DFT results

Crystal	Symmetry	System	Functional	Volume [Å³ per atom]	experiment
cubic perovskite MgCsCl3	-	-	r²SCAN	26.2	-
RuNbWTa	F-43m	-	GGA-PBEsol	15.8	-
CrCsIBr2	P4/mmm	-	r²SCAN+U+rVV10	32.4	-
BeTiC	I41md	-	r²SCAN	8.6	-
rock-salt SiC	-	-	r²SCAN	8.2	SiC (R3m): volume 10.33 Å³/atom (diffraction)
3C-Ag	-	-	LDA	16.0	volume 17.05 Å³/atom (293 K, diffraction)
InZrN2	P4/mmm	(1,1) superlattice	GGA-PBEsol	12.5	-
LuU4N5	I4/mmm	-	r²SCAN	14.4	-
γ-Mg2SiO4	-	under biaxial strain of +1.6% in the (001) plane	rigid-ion Morse (force field)	9.9	unstrained Mg2SiO4 (Fd-3m): volume 9.36 Å³/atom (diffraction)
MgAl2Te4	I-42m	-	r²SCAN+rVV10	31.9	-
perovskite CrNdO3	-	-	r²SCAN	11.5	volume 11.43 Å³/atom (diffraction)
magnesite (MgCO3)	R-3c	-	LDA	9.1	volume 9.32 Å³/atom (diffraction)
fluorite-type GdH2	-	-	r²SCAN	12.3	volume 12.43 Å³/atom (diffraction)
AlLiSiO4	Imma	-	r²SCAN	8.6	AlLiSiO4 (Pna21): volume 11.54 Å³/atom (diffraction)
Cd(OH)Cl·H2O	Cm	-	r²SCAN+rVV10	11.9	-
IrCsGe	P4/nmm	-	GGA-PBE	37.3	-
OsGd2O7	P21	-	r²SCAN	15.2	-
Al2IrLi	Fm-3m	-	LDA	13.2	volume 13.54 Å³/atom (diffraction)
Mo4Zn3Li2N8	P-3m1	-	r²SCAN	9.6	-
AlB3N4	P-43m	-	MACE-MPA-0 (machine-learned potential)	7.1	-
Pt2HgI6	P-1	-	r²SCAN+rVV10	35.3	-
beta-cristobalite SiO2	I-42d	-	Tersoff (force field)	15.9	SiO2 (P3221): volume 12.55 Å³/atom (diffraction)
AlCu2Ag	P-6m2	-	rev-vdW-DF2	16.5	-
SrHg	Pm-3m	-	PET-OMAD-S (machine-learned potential)	30.0	volume 30.93 Å³/atom (diffraction)
Cd2RuC6N6	P-31m	-	r²SCAN+rVV10	15.2	-
Li2Na2SeS	P-6m2	-	r²SCAN+rVV10	18.5	-
Al3Mg5	Amm2	-	PET-OMAD-S (machine-learned potential)	19.7	-
Ce2LiN3	Immm	-	r²SCAN+rVV10	13.3	-
FeGeF6	P-1	-	r²SCAN+U	12.2	-
ZnBa2S3	Pnma	-	r²SCANh	26.9	volume 26.74 Å³/atom (diffraction)
L12 Ir3Hf	-	-	MACE-MPA-0 (machine-learned potential)	15.7	volume 15.13 Å³/atom (diffraction)
TiHf2C3	P-3m1	-	SevenNet-0 (machine-learned potential)	11.8	-